First-principles data

trigonal Co10WNb (#149) by DFT-r2SCAN → volume per atom 11.6 Å3/atom
monoclinic V6B3C (#12) by DFT-r2SCAN → mean separation ⟨d⟩ between carbon and its 6 closest neighbors 2.007 angstrom, mean separation ⟨d⟩ between boron and its 6 closest neighbors 2.179 angstrom
tetragonal LuTaO4 (lutetium orthotantalate) (#119) by DFT (LDA) → lowest zone-center optical phonon frequency (negative if imaginary) 56.48 cm^-1, average high-frequency dielectric constant 4.596, n_avg (long-wavelength limit, mean over directions) 2.144, birefringence Δn (ne − no) -0.099; vs experimental value: LuTaO4 (M'-type fergusonite, P2/a, P2/c): electronic permittivity 4.18 (ceramic, 300 K, infrared reflectivity fit)
marcasite-type ruthenium diantimonide(010) slab (#58), Sb-terminated, with Ru beneath, from the bulk band edges by DFT-HSE06 → surface ionization energy 5.25 eV
orthorhombic HfScSi2(110) slab (#38) by DFT-r2SCAN → workfunction 4.10 eV
tetragonal In2ZnGeN4 (#121) by DFT-r2SCAN → √⟨u²⟩ per Cartesian component for Zn at 0 K 0.042 angstrom, √⟨u²⟩ per Cartesian component for In at 0 K 0.033 angstrom, √⟨u²⟩ per Cartesian component for Ge at 0 K 0.034 angstrom, √⟨u²⟩ per Cartesian component for N at 0 K 0.051 angstrom
B2 CuPd (#221), Lu atom occupying a Pd lattice site, 1/16 substitution by OFR2 → substitutional energy -1.87 eV
delta′-strontium metasilicate(10-2) slab by DFT-r2SCAN → surface energy σ 0.88 J/m2
Remeika phase Sn13Co4Tb3 by DFT-r2SCAN → Sn 5p orbital occupancy per atom 2.6, barycentre of the filled part of the Sn 5p band referenced to the Fermi energy -3.44 eV
zinc-blende BN (110) on top of SrWO4 (112) by r2SCAN+rVV10 with HSE06 band edges → hole barrier from the film into the substrate 1.79 eV, electron barrier from the substrate into the film 1.63 eV
monoclinic Cu3Pt (#12) by DFT-HSE06 → calculated VBM–CBM gap 0.00 eV; vs experimental value: Cu3Pt (disordered fcc (A1), Fm-3m): band gap 0 eV (metallic, no gap)
tetragonal AuPt3Ba2Sb4 (#115) by r2SCAN+rVV10 → interband ε2 at 0.5 eV 44, interband ε2 at 0.75 eV 30, interband ε2 at 1 eV 25, interband ε2 at 1.25 eV 22, interband ε2 at 1.5 eV 16, interband ε2 at 2 eV 12